Computed values

According to HSE06, a V_S center in Ag2BiSbS4 (Imma) (site multiplicity 8, Wyckoff letter h, frac. coords 0 0.0 0.75) (remark: further charges may be stable; By its imaginary polar vibration the perfect crystal would distort at 0 K, and these numbers are for the undistorted form) has a transition level above valence band (+2/0) of 0.48 eV and a transition level below conduction band (+2/0) of 0.53 eV.

At the r2SCAN + spin-orbit coupling level, HfZrTiNi3PdAs4 (Pm) (remark: The undoped crystal's own electrons and holes change the coefficient by 10 μV/K or more up to 10²⁰ per cm³ at 300 K, up to 10²¹ at 600 K and up to 10²¹ at 900 K, and the second set's often at heavier doping and lower temperature too. Those values, of which some even have their sign reversed, hang on the overlap, and on giving electrons and holes the same relaxation time. r2SCAN can close a real gap. HSE06 gives these bands no gap) shows a undoped Seebeck coefficient (best conducting, 300 K) of 10 μV/K, a undoped Seebeck coefficient (best conducting, 600 K) of 30 μV/K, a undoped Seebeck coefficient (best conducting, 900 K) of 34 μV/K, a undoped Seebeck coefficient (second, 300 K) of -36 μV/K, a undoped Seebeck coefficient (second, 600 K) of -65 μV/K and a undoped Seebeck coefficient (second, 900 K) of -61 μV/K.

According to r2SCAN, Li2Al2SeS3 (C2) has a shear modulus of 23.3 GPa, a Young's modulus of 60.0 GPa, a Poisson ratio of 0.29, a density of 2.45 g/cm³, a hydrostatic bulk modulus of 46.7 GPa and a universal anisotropy index of 1.2.

At the r2SCAN level, BaCu4As3 (P4/mmm) shows a reflectance (450 nm) of 21 %, a reflectance (550 nm) of 35 %, a reflectance (633 nm) of 53 % and a reflectance (650 nm) of 54 %.

At the r2SCAN level, Sr2In3Sn2 (C2/m) shows an interband ε2 (3 eV) of 16 and an interband ε2 (5 eV) of 4.1.

According to r2SCAN, HfZr2NiRh2Al3 (Amm2) has a bulk modulus of 159 GPa.

According to HSE06, amorphous germanium-antimony-tellurium (24 at.% Ge, 23 at.% Sb and 53 at.% Te) (remark: a learned potential made the glass) has a theoretical gap without tail states of 1.171 eV.

At the r2SCAN level, HfZnGa (P63/mmc) shows a plasma frequency of 4.40 eV, a rms Fermi velocity of 6.17 ×10⁵ m/s, a resistivity times mean free path of 17.0 ×10⁻¹⁶ Ω m², a lowest plasma frequency of 3.38 eV, a highest plasma frequency of 5.94 eV and a resistivity times mean free path along best axis of 10.6 ×10⁻¹⁶ Ω m².

At the r2SCAN level, Ba4Mo3O12(SeO3) (P1) shows a density of 4.81 g/cm³, an energy above competing phases of 29 meV/atom and a cohesive energy of 5.63 eV/atom.

At the r2SCAN level, orthorhombic SrPbO3 (Pnma) shows an electron Frohlich coupling of 1.68, an electron polaron binding of 84 meV, an electron polaron mass of 0.80 m_e and a mean longitudinal polar phonon of 49 meV.

At the r2SCAN+rVV10 level, Cs4Ce3USe8 (R-3m) shows a magnetic moment of 0.38 μB/atom.

According to r2SCAN+D3(BJ), CF5NS2 (P-1) (pressure: 4 GPa) has a theoretical smallest direct gap of 3.438 eV.

According to r2SCAN and r2SCAN+rVV10, GaS (R3m) has a static dielectric constant of 8.1. Measurements on GaS (P63/mmc) find a static permittivity of 8.63 (average over crystal directions).

At the HSE06 + spin-orbit coupling level, electron carriers in BaMg2Si2O7 (C2/c) shows a Seebeck coefficient at 900 K (doping 1e+18 per cm³) of -528 μV/K, a Seebeck coefficient at 900 K (doping 1e+19 per cm³) of -331 μV/K and a Seebeck coefficient at 900 K (doping 1e+20 per cm³) of -151 μV/K.

According to HSE06+BSE, SrO2 (Cmcm) has a binding energy of the lowest direct exciton of 2.716 eV.

At the EAM (force field) level, TiTa3 (P4/mmm) shows a volume of 17.9 Å³/atom.

According to r2SCAN+rVV10, amorphous Ta17.7Hf9Al4.4O68.9 (remark: a learned potential made the glass) has a harmonic heat capacity (500 K) of 0.361 J/(g K) and a harmonic heat capacity (600 K) of 0.375 J/(g K).

According to r2SCAN, YRh4Ga2Al (R-3m) has an electrons per atom (filled shells, Y 4d) of 2.1, a band centre from the Fermi level (filled shells, Y 4d) of -3.22 eV, an electrons per atom (filled shells, Rh 4d) of 8.4, a band centre from the Fermi level (filled shells, Rh 4d) of -2.85 eV, an electrons per atom (filled shells, Ga 4s) of 1.1 and a band centre from the Fermi level (filled shells, Ga 4s) of -7.55 eV.

According to r2SCAN, the (111) surface of B2 TiRh (Pm-3m) (ending in half a plane of Ti over Rh) has an outer atoms move out from slab middle (Ti) of -0.20 Å.

At the MS-B86bl level, MoAl2Cu (P4/mmm) shows a density of states within about 0.2 eV of the Fermi level of 0.530 states/eV per atom.

According to r2SCAN, Sc2Co5Zn5 (Pmmm) has a states at the Fermi level of 0.50 per eV per atom.

At the r2SCAN+D3(BJ) level, scandium iodide (R-3) (-1.5% isotropic strain within the (0001) plane) shows a lowest optical phonon at the zone centre (negative if imaginary) of 46.08 cm⁻¹.

At the PBEsol level, PtCd3 (P4/mmm) (remark: doubtful: two programs disagree under PBEsol) shows a mean Grüneisen parameter at 300 K of 2.485.

At the r2SCAN level, a neutral V_Ti center (site 2 of 4) in Ti6NbBi (Amm2) (32-atom simulation cell) shows a largest shift of a host atom of 0.323 Å.

At the r2SCAN level, γ-cesium lead iodide (+1.5% isotropic strain within the (001) plane) shows a volume of 47.5 Å³/atom. In the lab, unstrained CsPbI3 (Pnma) shows a volume of 44.51 Å³/atom (295 K, diffraction).

According to r2SCAN, an Al_La center in amorphous LaAlO3 (avg. over sites) (remark: the same calculation in HSE06 failed its lab check; a learned potential made the glass) has a transition level above valence band (+1/0) of 0.22 eV and a transition level above valence band (0/-1) of 4.07 eV.

According to r2SCAN, Mg4Au2In5 (P2/m) has a states at Fermi level with spin-orbit coupling of 0.31 per eV per atom.

According to r2SCAN+U+rVV10, MnH2F6 (C2/c) has an electron density of states mass of 14 m_e, an effective density of conduction states at 300 K of 1.3e+21 per cm³, a distance to the next conduction band of its spin of 0.01 eV, a distance to the conduction bottom of the other spin of 1.07 eV, a hole mass of 13 m_e and a hole density of states mass of 9.9 m_e.

At the r2SCAN level, Sr2AgInAs2H2 (P-4m2) shows a density of 5.59 g/cm³, an energy above competing phases of 37 meV/atom and a cohesive energy of 3.10 eV/atom.

According to r2SCAN+rVV10, P63/mmc MnTe(11-20) on P63mc CdSe(10-10) has a work of separation of 0.69 J/m², a shortest distance across of 2.60 Å and an interface dipole of -0.01 eV.

According to r2SCAN+rVV10 with HSE06 band edges, Nb on Mo's site in WMoTe2Se2 (P-6m2) (in the growth that favours it most) has a formation energy with Fermi level at valence band top (charge 0) of 0.62 eV and a formation energy with Fermi level at valence band top (charge -1) of 0.87 eV.

According to r2SCAN, the (10-11) CuSi64 surface (R-3m) (terminated by 8 Si, with 8 Si, 8 Si, 8 Si and Cu beneath) has a tensile surface stress averaged over directions of 0.7 N/m.